We ran r2SCAN+rVV10 on Sr<sub>2</sub>PdPt<sub>3</sub>Bi<sub>4</sub> [P-4m2, No. 115] and found that its imaginary dielectric function ε<sub>2</sub> (interband only) at 0.5 eV is 82, its imaginary dielectric function ε<sub>2</sub> (interband only) at 0.75 eV is 40, its imaginary dielectric function ε<sub>2</sub> (interband only) at 1 eV is 22, its imaginary dielectric function ε<sub>2</sub> (interband only) at 1.25 eV is 20, its imaginary dielectric function ε<sub>2</sub> (interband only) at 1.5 eV is 18 and its imaginary dielectric function ε<sub>2</sub> (interband only) at 2 eV is 11.
We ran DFT (r2SCAN) on Ba<sub>3</sub>Fe<sub>2</sub>O<sub>5</sub>Te [P4/mmm, No. 123] and found that its maximum spin moment within an atomic sphere is 3.58 μB.
When Cs<sub>4</sub>InBr<sub>7</sub> [C2, No. 5] is calculated with r2SCAN+rVV10, the V<sub>zz</sub> at the In nucleus is 9.47 ×10²¹ V/m², the In-site field-gradient asymmetry parameter is 0.56, the magnitude of C<sub>Q</sub>(In) is 177 MHz and the highest NQR transition frequency for In is 28.7 MHz.
When amorphous Si<sub>20.5</sub>La<sub>12.8</sub>Sr<sub>3.3</sub>O<sub>63.4</sub> is calculated with r2SCAN+rVV10 (remark: a learned potential made the glass), the high-frequency dielectric constant ε<sub>∞</sub> is 3.08 and the relative permittivity ε<sub>r</sub> (static) is 11.9.
When Cs4TlCa3Br12 [Im-3m] is calculated with r2SCAN+rVV10, the size of the spin moment per thallium atom with spin-orbit interaction included is 0.27 μB.
We ran hybrid DFT (HSE06) on a zirconium atom occupying an aluminum lattice site (Zr<sub>Al</sub>) in wurtzite AlN [P6<sub>3</sub>mc, No. 186] and found that its ZPL energy for hole capture by the 0 charge state is 4.58 eV, its Franck-Condon shift d<sub>FC</sub> for capture of a hole by a center of charge 0 is 0.78 eV, its avg. phonon energy (h⁺ capture at q = 0) is 80 meV, its HR factor S, lower limit (h⁺ capture, charge state 0) is 9.7, its classical barrier height E<sub>b</sub> for nonradiative h⁺ capture at q = 0 is 4.63 eV and its emission peak energy for radiative hole capture in charge state 0 is 3.80 eV.
We ran DFT (r2SCAN) on ScPd4Au3 [I4/mmm] and found that its imaginary dielectric function ε<sub>2</sub> (interband only) at 3 eV is 13 and its imaginary dielectric function ε<sub>2</sub> (interband only) at 5 eV is 5.9.
We ran DFT (r2SCAN) on CrNiSi [Pnma, No. 62] and found that its heat of formation is -0.42 eV per atom.
When Mg<sub>4</sub>Ga<sub>2</sub>Sn<sub>3</sub> [P-1, No. 2] is calculated with DFT (r2SCAN), the V<sub>zz</sub> at the Ga nucleus is -3.78 ×10²¹ V/m², the Ga-site field-gradient asymmetry parameter is 0.48, the magnitude of C<sub>Q</sub>(Ga) is 15.6 MHz and the highest NQR transition frequency for Ga is 8.11 MHz.
We ran DFT (r2SCAN) on interfacial Cd occupying Al or Ga lattice sites in the AlN/GaN(0001) heterostructure (2.85·10¹⁴ at./cm²) and found that its energy difference ΔE (Ga site in the bulk-like region of GaN minus main interfacial site) is 0.07 eV, its energy to move the impurity from the main interface site to the Ga site in the fifth GaN atomic layer is 0.05 eV, its energy relative to the main interface site (Ga site, third atomic layer of GaN) is 0.02 eV, its energy of the Ga-site substitutional defect in the first atomic layer on the GaN side, relative to the primary interface site is 0.01 eV, its ΔE (substituting for Al in AlN atomic layer 2, relative to the main interface site) is 0.00 eV and its energy difference ΔE (Al site in the bulk-like region of AlN minus main interfacial site) is 0.16 eV.
In experiments on BP (F-43m), the shear modulus is 136 GPa, the Young's modulus is 362 GPa (polycrystal, nanoindentation), the Poisson's ratio is 0.19, the C11 is 315 GPa (293 K) and the C12 is 100 GPa (zincblende, 298 K, Brillouin scattering). We ran optB88-vdW on zinc-blende BP and found that its shear modulus (isotropic average) is 162 GPa, its polycrystalline elastic modulus E is 364 GPa, its ν<sub>iso</sub> is 0.123, its single-crystal elastic constant C11 is 339 GPa, its single-crystal elastic constant C12 is 71.9 GPa and its single-crystal elastic constant C13 is 71.9 GPa.
When SrGe<sub>2</sub>Te<sub>3</sub> [P-3m1, No. 164] is calculated with DFT (r2SCAN) (remark: without LO-TO splitting), the highest optical phonon frequency at Γ is 160 cm⁻¹.
We ran DFT (r2SCAN) on Zr<sub>5</sub>GaSn<sub>3</sub> [P6<sub>3</sub>/mcm, No. 193] and found that its elastic modulus c<sub>11</sub> is 225 GPa, its elastic modulus c<sub>12</sub> is 74.1 GPa, its elastic modulus c<sub>13</sub> is 57.0 GPa, its elastic modulus c<sub>33</sub> is 212 GPa and its elastic modulus c<sub>44</sub> is 72.0 GPa.
We ran DFT (r2SCAN) on YMnRuP<sub>2</sub> [I-4m2, No. 119] and found that its ρλ product along the least favorable axis is 38.4 ×10⁻¹⁶ Ω m².
We ran DFT (r2SCAN) on Zr<sub>2</sub>Nb [P4/nmm, No. 129] and found that its PDOS(E<sub>F</sub>) of zirconium 4d orbitals per eV per atom of Zr is 1.29 and its PDOS(E<sub>F</sub>) of niobium 4d orbitals per eV per atom of Nb is 1.03.
When the complex formed by a germanium atom occupying an indium lattice site and a molybdenum atom occupying an indium lattice site (Ge<sub>In</sub>–Mo<sub>In</sub>) in cubic In<sub>2</sub>O<sub>3</sub> is calculated with PBE0, the binding energy (Ge<sub>In</sub><sup>+1</sup> + Mo<sub>In</sub><sup>+3</sup> → (Ge<sub>In</sub>–Mo<sub>In</sub>)<sup>+4</sup>, positive = bound) is -0.68 eV and the binding energy (Ge<sub>In</sub><sup>+1</sup> + Mo<sub>In</sub><sup>+2</sup> → (Ge<sub>In</sub>–Mo<sub>In</sub>)<sup>+3</sup>, positive = bound) is -0.47 eV.
We ran DFT (r2SCAN) on HfFe<sub>3</sub>P<sub>2</sub> [C2/m, No. 12] and found that its density of states at the Fermi level with spin-orbit coupling is 0.37 per eV per atom and its cohesive energy including spin-orbit coupling is 5.07 eV per atom.
We ran DFT (r2SCAN) on BaCa2Si6 [Immm] and found that its absorption cross section per unit volume of a small sphere in water from 400 to 700 nm is 13 μm²/μm³ and its absorption cross section per unit volume of a small sphere in water from 700 to 1350 nm is 6.9 μm²/μm³.
In experiments on Al on ZnO, the Schottky barrier for electrons is 0 eV (single crystal, nonpolar face, vacuum-cleaved). We ran r2SCAN+rVV10 with HSE06 band edges on ZnO(10−10) covered by Al(001) and found that its n-type SBH is -0.38 eV.
We ran DFT (r2SCAN) on LaFeNi<sub>3</sub>Cu [P-6m2, No. 187] and found that its net spin moment is 0.62 Bohr magnetons per atom.
Experimentally, SnS (orthorhombic) has a refractive index of 3.6 (single crystal, infrared, extrapolated to zero wavelength, excluding lattice and free-carrier parts, infrared reflection). When SnS [Cmc2<sub>1</sub>, No. 36] is calculated with r2SCAN+rVV10 shifted to the HSE06 gap, the n<sub>a</sub>(589 nm) is 4.21, the refractive index for 589 nm light polarised parallel to the b-axis is 4.52 and the refractive index at 589 nm for light polarized along c is 4.42.
When Zr<sub>2</sub>FePdBi<sub>2</sub> [I-42d, No. 122] is calculated with r2SCAN+SOC (remark: The undoped crystal's own electrons and holes change the coefficient by 10 μV/K or more up to 10¹⁸ per cm³ at 600 K and up to 10¹⁹ at 900 K, and the second set's often at heavier doping and lower temperature too. Those values, of which some even have their sign reversed, hang on the gap, and on giving electrons and holes the same relaxation time. HSE06 gives these bands a gap of 1.00 eV), the thermoelectric power of the undoped crystal at 600 K is -115 uV/K and the thermoelectric power of the undoped crystal at 900 K is -81 uV/K.
We ran r2SCAN+rVV10 with dielectric-dependent hybrid r2SCAN band edges on a CuBr(110)/BeTe(110) junction (remark: not checked against measurements) and found that its barrier height for holes going from CuBr to BeTe is -0.77 eV and its barrier height for electrons going from BeTe to CuBr is -0.82 eV.
When GeSeS [I2<sub>1</sub>2<sub>1</sub>2<sub>1</sub>, No. 24] is calculated with DD-RSH-CAM with spin-orbit coupling, the theoretical band-gap energy is 3.16 eV.